First-principles data

Ta2SnO6 [C2/c, #15], -2% uniaxial strain along [010] by r2SCAN => cell volume per atom 12.9 Å3/atom; vs experiment: unstrained Ta2SnO6 (Cc): volume 12.85 Å³/atom (diffraction)
Ag2Al [Cmmm, #65], -0.5% uniaxial strain along [010] by EAM (force field) (remark: doubtful: it relaxed to a cell whose proportions differ from the given one's by over 8%) => cell volume per atom 16.8 Å3/atom
SrCr2C2 [I4/mmm, #139] by r2SCAN => cell volume per atom 14.5 Å3/atom
IrPtNi3Al5 [P4mm], +1.2% biaxial strain in the (001) plane by r2SCAN => cell volume per atom 12.7 Å3/atom
HfAuZn [P-6m2, #187] by r2SCAN => cell volume per atom 17.4 Å3/atom
PdCoSn [P4/nmm, #129] by SOGGA => cell volume per atom 15.5 Å3/atom
Ca4PdIn [C2/c] by r2SCAN => cell volume per atom 30.5 Å3/atom
Pd5AuSn3 [P63/mcm], at 2.5 GPa by vdW-DF2 => cell volume per atom 19.3 Å3/atom